Calculated properties

Q: What does r²SCAN give for MnPd4Pt4 in I4/mmm?
A: The energy above hull is 20 meV/atom, the cohesive energy is 4.93 eV/atom, the states at Fermi level is 0.99 per eV per atom, the unenhanced Sommerfeld coefficient is 21.06 mJ/(mol K²), the density is 15.49 g/cm³ and the formation energy with spin-orbit coupling is -0.216 eV/atom.

Q: What does r²SCAN give for Hf4Fe2AsP in #6?
A: The energy above hull is 123 meV/atom, the cohesive energy is 5.82 eV/atom, the states at Fermi level is 0.40 per eV per atom, the unenhanced Sommerfeld coefficient is 7.52 mJ/(mol K²), the density is 11.38 g/cm³ and the formation energy with spin-orbit coupling is -0.689 eV/atom.

Task: estimate the r²SCAN result for CaCo4In6 in #121.
Answer: energy above hull 81 meV/atom, cohesive energy 3.30 eV/atom, states at Fermi level 0.15 per eV per atom, unenhanced Sommerfeld coefficient 4.0 mJ/(mol K²) and density 7.34 g/cm³

Q: What does r²SCAN give for Au3InSb in Cmcm?
A: The energy above hull is 40 meV/atom, the cohesive energy is 3.14 eV/atom, the states at Fermi level is 0.28 per eV per atom, the unenhanced Sommerfeld coefficient is 3.30 mJ/(mol K²), the density is 11.57 g/cm³ and the formation energy with spin-orbit coupling is -0.092 eV/atom.

Q: What does r²SCAN give for ZrMnRhIr in #216?
A: The energy above hull is 5 meV/atom, the cohesive energy is 6.14 eV/atom, the states at Fermi level is 0.26 per eV per atom, the unenhanced Sommerfeld coefficient is 2.44 mJ/(mol K²), the density is 11.43 g/cm³ and the formation energy with spin-orbit coupling is -0.757 eV/atom.

Q: What does r²SCAN give for NiPt3Sn in #62?
A: The energy above hull is 41 meV/atom, the cohesive energy is 5.28 eV/atom, the states at Fermi level is 0.60 per eV per atom, the unenhanced Sommerfeld coefficient is 7.05 mJ/(mol K²), the density is 16.46 g/cm³ and the formation energy with spin-orbit coupling is -0.258 eV/atom.

Task: estimate the r²SCAN result for Ca2LaAu6 in #191.
Answer: energy above hull 19 meV/atom, cohesive energy 3.97 eV/atom, states at Fermi level 0.52 per eV per atom, unenhanced Sommerfeld coefficient 10.89 mJ/(mol K²), density 11.08 g/cm³ and formation energy with spin-orbit coupling -0.788 eV/atom

Task: estimate the r²SCAN result for Li2MgHg3 in #123.
Answer: energy above hull 0.0 meV/atom, cohesive energy 1.38 eV/atom, states at Fermi level 0.27 per eV per atom, unenhanced Sommerfeld coefficient 3.90 mJ/(mol K²), density 9.44 g/cm³ and formation energy with spin-orbit coupling -0.377 eV/atom

Task: estimate the r²SCAN result for TiNi6Al3 in #11.
Answer: energy above hull 61 meV/atom, cohesive energy 4.87 eV/atom, states at Fermi level 0.58 per eV per atom, unenhanced Sommerfeld coefficient 13.8 mJ/(mol K²) and density 6.83 g/cm³

Q: What does r²SCAN give for La2Co2In in Pbam?
A: The energy above hull is 103 meV/atom, the cohesive energy is 4.14 eV/atom, the states at Fermi level is 0.69 per eV per atom, the unenhanced Sommerfeld coefficient is 8.15 mJ/(mol K²) and the density is 7.18 g/cm³.

Task: estimate the r²SCAN result for MAX-phase Sc2GaC.
Answer: energy above hull 70 meV/atom, cohesive energy 5.25 eV/atom, states at Fermi level 0.56 per eV per atom, unenhanced Sommerfeld coefficient 5.32 mJ/(mol K²) and density 4.13 g/cm³

Task: estimate the r²SCAN result for FeRh6Pt2 in #136.
Answer: energy above hull 44 meV/atom, cohesive energy 5.48 eV/atom, states at Fermi level 1.19 per eV per atom, unenhanced Sommerfeld coefficient 25.29 mJ/(mol K²), density 14.05 g/cm³ and formation energy with spin-orbit coupling -0.078 eV/atom

Task: estimate the r²SCAN result for MgZn4In in #216.
Answer: energy above hull 74 meV/atom, cohesive energy 1.68 eV/atom, states at Fermi level 0.37 per eV per atom, unenhanced Sommerfeld coefficient 5.22 mJ/(mol K²) and density 6.52 g/cm³

Task: estimate the r²SCAN result for La2Ni4CuGa3 in #115.
Answer: energy above hull 40 meV/atom, cohesive energy 4.34 eV/atom, states at Fermi level 0.68 per eV per atom, unenhanced Sommerfeld coefficient 16.0 mJ/(mol K²) and density 7.64 g/cm³

Task: estimate the r²SCAN result for La3Pd7Sb4 in C2/m.
Answer: energy above hull 13 meV/atom, cohesive energy 4.58 eV/atom, states at Fermi level 0.48 per eV per atom, unenhanced Sommerfeld coefficient 15.7 mJ/(mol K²), density 9.11 g/cm³ and formation energy with spin-orbit coupling -0.953 eV/atom

Q: What does r²SCAN give for VCu5Al2 in #123?
A: The energy above hull is 65 meV/atom, the cohesive energy is 4.06 eV/atom, the states at Fermi level is 0.20 per eV per atom, the unenhanced Sommerfeld coefficient is 3.84 mJ/(mol K²) and the density is 6.95 g/cm³.

Task: estimate the r2SCAN+rVV10 result for TiNb3Te6 in P6322.
Answer: energy above hull 4 meV/atom, cohesive energy 4.67 eV/atom, states at Fermi level 0.27 per eV per atom, unenhanced Sommerfeld coefficient 6.4 mJ/(mol K²), density 7.21 g/cm³ and formation energy with spin-orbit coupling -0.634 eV/atom

Q: What does r²SCAN give for PtPb in P63/mmc?
A: The energy above hull is 0.0 meV/atom, the cohesive energy is 4.56 eV/atom, the states at Fermi level is 0.47 per eV per atom, the unenhanced Sommerfeld coefficient is 2.24 mJ/(mol K²), the density is 14.97 g/cm³ and the formation energy with spin-orbit coupling is -0.225 eV/atom.
Measurements on PtPb (P63/mmc) find a formation enthalpy of -69.39 kJ/mol (high-temperature direct synthesis calorimetry).

Q: What does r²SCAN give for Mg3Rh2AuIn3 in #189?
A: The energy above hull is 58 meV/atom, the cohesive energy is 3.40 eV/atom, the states at Fermi level is 0.44 per eV per atom, the unenhanced Sommerfeld coefficient is 9.27 mJ/(mol K²), the density is 8.38 g/cm³ and the formation energy with spin-orbit coupling is -0.450 eV/atom.

Task: estimate the r2SCAN+rVV10 result for La2TeI2 in #166.
Answer: energy above hull 0.0 meV/atom, cohesive energy 4.51 eV/atom, states at Fermi level 0.51 per eV per atom, unenhanced Sommerfeld coefficient 6.00 mJ/(mol K²), density 5.68 g/cm³ and formation energy with spin-orbit coupling -1.722 eV/atom

Task: estimate the r²SCAN result for BaZn2Ge2 in #139.
Answer: energy above hull 0.0 meV/atom, cohesive energy 2.99 eV/atom, states at Fermi level 0.16 per eV per atom, unenhanced Sommerfeld coefficient 1.85 mJ/(mol K²) and density 6.35 g/cm³

Q: What does r²SCAN give for MgPd4Ga2Al in R-3m?
A: The energy above hull is 19 meV/atom, the cohesive energy is 4.15 eV/atom, the states at Fermi level is 0.30 per eV per atom, the unenhanced Sommerfeld coefficient is 5.68 mJ/(mol K²) and the density is 8.73 g/cm³.

Q: What does r²SCAN give for MnRu3 in #194?
A: The energy above hull is 35 meV/atom, the cohesive energy is 5.56 eV/atom, the states at Fermi level is 0.71 per eV per atom, the unenhanced Sommerfeld coefficient is 6.64 mJ/(mol K²) and the density is 11.03 g/cm³.

Q: What does r²SCAN give for CoPdCu in P4/nmm?
A: The energy above hull is 65 meV/atom, the cohesive energy is 4.26 eV/atom, the states at Fermi level is 0.68 per eV per atom, the unenhanced Sommerfeld coefficient is 4.83 mJ/(mol K²) and the density is 10.05 g/cm³.

Task: estimate the r²SCAN result for B2 VRu in Pm-3m.
Answer: energy above hull 17 meV/atom, cohesive energy 5.80 eV/atom, states at Fermi level 0.97 per eV per atom, unenhanced Sommerfeld coefficient 4.60 mJ/(mol K²) and density 9.38 g/cm³

Task: estimate the r²SCAN result for CsTlPb in Cm.
Answer: energy above hull 10 meV/atom, cohesive energy 2.12 eV/atom, states at Fermi level 0.39 per eV per atom, unenhanced Sommerfeld coefficient 2.73 mJ/(mol K²), density 6.73 g/cm³ and formation energy with spin-orbit coupling -0.310 eV/atom

Q: What does r²SCAN give for Ca2PtSi3 in #191?
A: The energy above hull is 0.0 meV/atom, the cohesive energy is 4.82 eV/atom, the states at Fermi level is 0.25 per eV per atom, the unenhanced Sommerfeld coefficient is 3.60 mJ/(mol K²), the density is 4.83 g/cm³ and the formation energy with spin-orbit coupling is -0.841 eV/atom.

Q: What does r2SCAN+rVV10 give for FeTaSe4 in #31?
A: The energy above hull is 20 meV/atom, the cohesive energy is 4.64 eV/atom, the states at Fermi level is 0.18 per eV per atom, the unenhanced Sommerfeld coefficient is 2.58 mJ/(mol K²), the density is 7.31 g/cm³ and the formation energy with spin-orbit coupling is -0.627 eV/atom.

Q: What does r²SCAN give for Ta7In in Cmmm?
A: The energy above hull is 0.0 meV/atom, the cohesive energy is 7.27 eV/atom, the states at Fermi level is 0.71 per eV per atom, the unenhanced Sommerfeld coefficient is 13.44 mJ/(mol K²), the density is 15.57 g/cm³ and the formation energy with spin-orbit coupling is -0.011 eV/atom.

Q: What does r2SCAN+rVV10 give for MnIrSb6 in #12?
A: The energy above hull is 50 meV/atom, the cohesive energy is 3.68 eV/atom, the states at Fermi level is 0.33 per eV per atom, the unenhanced Sommerfeld coefficient is 6.16 mJ/(mol K²), the density is 7.91 g/cm³ and the formation energy with spin-orbit coupling is -0.197 eV/atom.

Q: What does r²SCAN give for GaAl3 in #47?
A: The energy above hull is 53 meV/atom, the cohesive energy is 3.35 eV/atom, the states at Fermi level is 0.38 per eV per atom, the unenhanced Sommerfeld coefficient is 3.52 mJ/(mol K²) and the density is 3.87 g/cm³.

Q: What does r²SCAN give for MgTa4Se8 in #194?
A: The energy above hull is 0.0 meV/atom, the cohesive energy is 5.17 eV/atom, the states at Fermi level is 0.22 per eV per atom, the unenhanced Sommerfeld coefficient is 6.8 mJ/(mol K²), the density is 8.12 g/cm³ and the formation energy with spin-orbit coupling is -1.034 eV/atom.